Calculated properties

compound & symmetry & case & method & result & experiment \\
\hline
zinc-doped GaSb with a dopant concentration of 10^19.35 cm⁻³, annealed at 450 °C after growth at 625 °C, an anion share of 1 and a hydrogen partial pressure of 10^−2 bar & - & - & VASP (PBEsol) & base-10 logarithm of the hole concentration per cm³ 19.39; acceptor binding energy 0.0105 eV; log₁₀ of the concentration of compensating charges in cm⁻³ 14.24; supersaturation expressed as a chemical potential difference -0.786 eV & - \\
hieratite (potassium hexafluorosilicate) & - & - & r2SCAN0 & calculated direct band gap 11.36 eV; ρ_calc 2.85 g/cm³; E_hull (compound itself excluded from the hull) -75 meV atom⁻¹ & optical gap 9.6 eV (powder, 7.3 K, exciton peak in synchrotron VUV luminescence excitation spectrum), density 2.67 g/cm³ (cubic, 290 K) \\
CaMg2Bi2 & P-3m1 & (0001) surface, 15.2 Å film & DFT (PBE) & surface electron affinity χ 3.32 eV & - \\
NbWC & Pmn21 & - & r2SCAN meta-GGA & speed of sound (longitudinal, polycrystalline) 6.454 km/s; shear sound speed (polycrystalline) 3.602 km/s; Debye characteristic temperature from elastic data 506.2 K & - \\